Simulation summary

Bi12TiO20 [I23] by optB86b-vdW -> elastic stiffness constant C33 126 GPa, elastic stiffness constant C44 25.6 GPa, elastic stiffness constant C66 25.6 GPa [experiment: C44 25 GPa (295 K, piezoelectric resonance)]
Al2Fe3V [Cmmm], (010) surface plane by RPBE -> RPBE ΔE_ads(*O) -1.393 eV
Ag2HfO8P2 [P-3] by DFT-HSE06 -> optical permittivity ε_opt 2.96, refractive index n 1.72, optical birefringence 0.008, optical reflectivity at photon energies below Eg 0.070, electronic polarizability αe 17.3 Å³ per formula unit
Ba2AuZn6Ga [C2/m] by DFT-r2SCAN -> ħω_p 3.03 eV, root-mean-square Fermi velocity 4.47 ×10⁵ m/s, λ × ρ0 25.4 ×10⁻¹⁶ Ω m², smallest intraband plasma frequency 2.47 eV, maximum Drude plasma frequency 3.28 eV, resistivity × MFP along the best axis 21.5 ×10⁻¹⁶ Ω m²
CoPt2Zr6 [Amm2] by DFT-r2SCAN -> spectral reflectance R(λ) at 450 nm 54 %, spectral reflectance R(λ) at 550 nm 57 %, spectral reflectance R(λ) at 633 nm 57 %, spectral reflectance R(λ) at 650 nm 57 %
CaGeF [R-3m], at 300 K by DFT-r2SCAN -> 50% quantile of the κL-weighted phonon frequency distribution for a 100 nm grain size 80 cm-1, 90% quantile of the κL-weighted phonon frequency distribution for a 100 nm grain size 168 cm-1
zinc-blende GaN [F-43m] by DFT-r2SCAN -> density ρ 6.11 g cm⁻³, energy relative to the most stable decomposition products 7 meV per atom, E_coh per atom 4.46 eV atom⁻¹ [experiment: density 6.095 g/cm³ (zincblende); GaN (P63mc): cohesive energy 4.458 eV per atom]
HNbSe2 [R3m] by r2SCAN+rVV10 -> effective mass of electrons 0.66 m0